DFT results

Calculations on the In2Se3-tet/In2Se3-oct vdW heterojunction with r2SCAN+rVV10 (remark: unreliable, as it has next to no gap) yield a binding energy of 12.09 meV/Å², a spacing of 3.475 Å and an interface dipole of -0.197 eV. Calculations on orthorhombic Sc2IrAgGa4 (Amm2) with r²SCAN yield an interband ε2 (0.5 eV) of 44, an interband ε2 (0.75 eV) of 28, an interband ε2 (1 eV) of 25, an interband ε2 (1.25 eV) of 29, an interband ε2 (1.5 eV) of 25 and an interband ε2 (2 eV) of 20. Calculations on a vacant silicon site (VSi) in trigonal SiC (P3m1) (site 1b at 1/3 2/3 0.2, in the growth that favours it most) with r2SCAN with HSE06 band edges yield a formation energy with Fermi level in mid gap of 5.85 eV. Calculations on monoclinic GaAl2As2Sb (Cm) with PBEsol (remark: doubtful) yield a mean electron effective mass of 0.17 m_e. Calculations on orthorhombic Sc2GaAs (Cmcm) with r²SCAN yield a nearest neighbours (Ga–Ga) of 2.55 Å and a nearest neighbours (Sc–As) of 2.63 Å. With PBEsol, we obtain for trigonal SnHfGe2 (P3m1) a density of states within about 0.4 eV of the Fermi level of 0.282 states/eV per atom. Calculations on interstitial manganese diffusion in hexagonal AlN (P63mc) (wurtzite, 2+ charge state, unpaired electrons: 5) with r²SCAN yield a migration barrier (within the (0 0 1) plane) of 1.24 eV and a upper bound on the migration barrier (in all three dimensions) of 1.64 eV. Calculations on Rh2SeSBr2 (Cm) with r2SCAN+rVV10 yield a mean Bader charge (Rh) of 0.51 e, a mean Bader charge (Se) of -0.02 e, a mean Bader charge (S) of -0.28 e and a mean Bader charge (Br) of -0.36 e. Calculations on monoclinic AgHgPS4 (Pc) with r²SCAN (remark: signs depend on the cell's orientation) yield a piezoelectric stress coefficient (e11) of 0.44 C/m², a piezoelectric stress coefficient (e12) of -0.12 C/m², a piezoelectric stress coefficient (e13) of -0.32 C/m², a piezoelectric stress coefficient (e15) of -0.11 C/m², a piezoelectric stress coefficient (e24) of 0.15 C/m² and a piezoelectric stress coefficient (e26) of -0.18 C/m². With r²SCAN, we obtain for CaNi4Cu (P-6m2) a colour CIELAB (L*) of 82, a colour CIELAB (a*) of 1, a colour CIELAB (b*) of 5 and a colour CIELAB (C*) of 5. With r²SCAN, we obtain for orthorhombic DyNiC2 (Amm2) an interband ε2 (0.5 eV) of 3.9, an interband ε2 (0.75 eV) of 4.8, an interband ε2 (1 eV) of 5.4, an interband ε2 (1.25 eV) of 6.6, an interband ε2 (1.5 eV) of 10 and an interband ε2 (2 eV) of 17. Calculations on monoclinic AsSb (C2/m) with PBEsol yield a mean distance from the Sb site to its 3 nearest neighbours of 2.794 Å. With r2SCAN+rVV10, we obtain for rhombohedral GeS (R-3m) a volume of 21.2 Å³/atom. Experimentally, GeS (Pnma) has a volume of 20.48 Å³/atom (diffraction). Calculations on LiAg2MoO3F3 (R3) with PBEsol (remark: doubtful) yield a hole mass (harmonic mean over directions) of 5.088 m_e. With r2SCAN+rVV10 with HSE06 band edges, we obtain for Re(0001) on GeO2(0001) (quartz structure) an electron barrier of 0.64 eV. Calculations on fluorine in an interstitial position next to a vacant germanium site (F_i–Va_Ge) in zinc-blende SiGe (an ordered alloy) with r²SCAN (remark: v_Ge–F_i can rearrange into a lower defect) yield a transition level above valence band (-1/-2) of 0.66 eV. With HSE06, we obtain for CuTlSeS (P-4) a calculated band gap of 0.00 eV. Calculations on the BaMg2P2(0001)/Bi4O7(010) heterojunction with r2SCAN+rVV10 with HSE06 band edges yield a valence offset (film less substrate) of 1.18 eV and a conduction offset (film less substrate) of 0.85 eV. With r²SCAN, we obtain for hexagonal La3AgSnS7 (P63) (at 300 K) a frequency below which heat is carried in 100 nm grains (50%) of 41 cm-1 and a frequency below which heat is carried in 100 nm grains (90%) of 92 cm-1. Calculations on trigonal TaPd2P2 (P-3m1) with HSE06 yield an elastic constant C33 of 219.4 GPa, an elastic constant C44 of 51.85 GPa, a Poisson's ratio (Hill average) of 0.373, a longitudinal speed of sound in a polycrystal of 5.032 km/s, a transverse speed of sound in a polycrystal of 2.264 km/s and an elastic Debye temperature of 304.2 K. Calculations on monoclinic In2Se (C2/m) with r2SCAN+rVV10 (remark: metallic, and in good metals electrons carry most of the heat) yield a bulk over shear modulus of 2.14, a longitudinal sound speed of 3.00 km/s, a transverse sound speed of 1.61 km/s, a mean sound speed of 1.80 km/s, a Debye temperature of 179 K and a minimum lattice thermal conductivity of 0.39 W/(m K). Calculations on tetragonal ScNiAl5 (P4/mmm) with r²SCAN yield a field gradient Vzz (Sc) of -0.29 ×10²¹ V/m², a field gradient's asymmetry (Sc) of 0.00, a quadrupole coupling size (Sc) of 1.53 MHz, a highest NQR line (Sc) of 0.327 MHz, a field gradient Vzz (Ni) of 0.34 ×10²¹ V/m² and a field gradient's asymmetry (Ni) of 0.00. Calculations on monoclinic BaCaSbF7 (P21/c) with r²SCAN yield a highest phonon frequency of 510 cm-1, a mean phonon frequency of 215 cm-1, a Debye temperature of the mean phonon frequency of 413 K, a widest phonon gap of 18 cm-1, a zero point energy of 40.1 meV/atom and an isochoric specific heat at 298 K of 0.518 J/(g K). Calculations on B2 NiMn (Pm-3m) with LDA yield a net magnetic moment of 2.13 μB/atom.